First-principles data

[r2SCAN+rVV10] SrNb4O6 (001) (P4/mmm)/InSe (0001) (R3m) stack (remark: this method failed a lab check: work of separation): work of separation = 0.86 J/m²
[r2SCAN+rVV10] trigonal La2O4Sr [P3m1, #156]: shear modulus = 37 GPa, Young's modulus = 99 GPa
[HSE06+SOC] tetragonal HfPd4Sb4Zr2 [I-42m, #121]: undoped conductivity over relaxation time (a, 600 K) = 0.0028 ×10¹⁸ per Ω m s, undoped conductivity over relaxation time (a, 900 K) = 0.074 ×10¹⁸ per Ω m s, undoped conductivity over relaxation time (c, 600 K) = 0.0020 ×10¹⁸ per Ω m s, undoped conductivity over relaxation time (c, 900 K) = 0.065 ×10¹⁸ per Ω m s
[r2SCAN] tetragonal AgRuZr2 [P4/mmm, #123]: plasma frequency = 4.49 eV, rms Fermi velocity = 4.16 ×10⁵ m/s, resistivity times mean free path = 10.7 ×10⁻¹⁶ Ω m², lowest plasma frequency = 3.64 eV, highest plasma frequency = 4.86 eV, resistivity times mean free path along best axis = 9.32 ×10⁻¹⁶ Ω m²
[r2SCAN] cubic Ba2CrMgO6 [Fm-3m, #225]: shear modulus (Hill average) = 82.44 GPa, Young's modulus (Hill average) = 206.0 GPa, Poisson's ratio (Hill average) = 0.249, longitudinal speed of sound in a polycrystal = 6.445 km/s, transverse speed of sound in a polycrystal = 3.724 km/s
[r2SCAN with HSE06 band edges] orthorhombic Ba3CF7O3Sc [Cmcm, #63], V_O, Wyckoff position 8g (0.1, 0.59, 0.25), chemical potential limit giving the lowest defect formation energy (remark: further charges may be stable): formation energy with Fermi level at valence band top (charge +2) = -3.38 eV, formation energy with Fermi level at valence band top (charge +1) = -0.84 eV, formation energy with Fermi level at valence band top (charge 0) = 2.17 eV, formation energy with Fermi level at valence band top (charge -1) = 8.37 eV, formation energy with Fermi level at valence band top (charge -2) = 15.23 eV
[r2SCAN+rVV10] monoclinic C6H8Cl2CuN2 [C2/m, #12]: electron mass (along b) = 10 m_e
[r2SCAN] orthorhombic CaOSeZn [Cmc21, #36]: volume = 19.0 Å³ per atom
[MACE-MPA-0 (machine-learned potential)] hexagonal IrNbRu [P63/mmc, #194]: volume = 15.5 Å³ per atom
[r2SCAN] orthorhombic Mo2Ru5W [Fmm2, #42]: states at Fermi level with spin-orbit coupling = 0.71 per eV per atom
[r2SCAN+rVV10] monoclinic C12H12Br2CuN2 [C2/c, #15]: field gradient Vzz (N) = -5.61 ×10²¹ V/m², field gradient's asymmetry (N) = 0.02, quadrupole coupling size (N) = 2.77 MHz, highest NQR line (N) = 2.09 MHz, field gradient Vzz (Cu) = -10.2 ×10²¹ V/m², field gradient's asymmetry (Cu) = 0.05
[BEEF-vdW] sulvanite-type Cu3Te4V [P-43m, #215]: calculated widest gap near the Fermi level = 0.574 eV, calculated gap between filled and empty levels = 0.574 eV
[r2SCAN+rVV10] Al2O3 (100) (C2/m)/CuScO2 (11-20) (P63/mmc) stack: work of separation = 1.07 J/m², shortest distance across = 1.96 Å, interface dipole = 0.841 eV
[r2SCAN] tetragonal BiSc5Sn2 [I4/mcm, #140]: resistivity times mean free path along worst axis = 35.1 ×10⁻¹⁶ Ω m², spin polarisation of current = 20 %
[r2SCAN+U] tetragonal MoNiO6Sr2 [I4/m, #87]: elastic constant (C16) = -2.5 GPa
[r2SCAN+rVV10] rhombohedral Ba3CaTe8Y3 [R-3m, #166]: states at the Fermi level per eV per atom of its element (Ba 5d) = 0.43, states at the Fermi level per eV per atom of its element (Ca 3d) = 0.059, states at the Fermi level per eV per atom of its element (Y 4d) = 0.59, states at the Fermi level per eV per atom of its element (Te 5s) = 0.001, states at the Fermi level per eV per atom of its element (Te 5p) = 0.026
[r2SCAN] tetragonal Al2Cu2Hf2NiPd [P-4m2, #115]: absorption of a small sphere in water (400 to 700 nm) = 16 μm²/μm³, absorption of a small sphere in water (700 to 1350 nm) = 5.3 μm²/μm³
[r2SCAN] tetragonal Fe2PtTi [P4/mmm, #123]: density = 10.9 g/cm³
[r2SCAN+rVV10 with HSE06 band edges] tetragonal Ag2GaInTe4 [I-4, #82], vanadium replacing gallium (remark: further charges may be stable): unpaired electrons (charge 0) = 2, unpaired electrons (charge -1) = 3
[r2SCAN] monoclinic Al3Si2Tm2 [C2/m, #12], (001) surface plane, a half layer of Al termination above Al and Tm: outer atoms move out from slab middle (Al) = -0.06 Å
[HSE06] CaYPS [R3m]: calculated band gap = 1.27 eV
[r2SCAN+U] rhombohedral AlCoFe2In2O10Sc [R3m, #160]: magnetic moment = 0.00 μB per atom
[r2SCAN+rVV10] rhombohedral AsIRa2 [R-3m, #166]: formation energy = -1.62 eV per atom
[PBE] orthorhombic Fe2MgO4 [Imma, #74]: bulk modulus = 157 GPa; vs measured: Fe2MgO4 (spinel, Fd-3m): bulk modulus = 170.5 GPa (300 K, powder XRD equation of state)
[HSE06] cuspidine-type Ga2O9Pr4, Pr_i (remark: further charges may be stable; 4f levels left out): transition level above valence band (+3/+1) = 3.90 eV, transition level below conduction band (+3/+1) = 1.25 eV
[r2SCAN+rVV10] triclinic C12H9ClN4OS [P-1, #2]: bulk modulus = 14 GPa
[r2SCAN] Zn2Ga [I4/mmm]: resistivity times mean free path along worst axis = 20.5 ×10⁻¹⁶ Ω m²
[r2SCAN] rhombohedral In3Li3O8Rh [R-3m, #166]: Curie temperature = 8.6 K, mean field temperature = 11 K, Curie Weiss temperature = 11 K, magnon bandwidth = 7.8 meV, spin wave stiffness = 35 meV Å², exchange stiffness = 0.08 pJ/m
[r2SCAN] rhombohedral Li4S8ScY3 [R-3m, #166]: electron mass (in the ab plane) = 0.58 m_e, electron mass (along c) = 0.89 m_e
[r2SCAN] monoclinic CaO3Te [P21, #4]: shear modulus = 20.2 GPa, Young's modulus = 49.3 GPa, Poisson ratio = 0.22, density = 4.17 g/cm³, hydrostatic bulk modulus = 25.0 GPa, universal anisotropy index = 1.5
[r2SCAN+rVV10] Ga2Te5 [Cmc21], at 600 K: frequency below which heat is carried (50%) = 32 cm-1, frequency below which heat is carried (90%) = 85 cm-1
[r2SCAN with HSE06 band edges] orthorhombic CuHf2LaN4 [Cmcm, #63], Cu_Hf: unpaired electrons (charge -1) = 0.00, unpaired electrons (charge -2) = 1, unpaired electrons (charge -3) = 0.00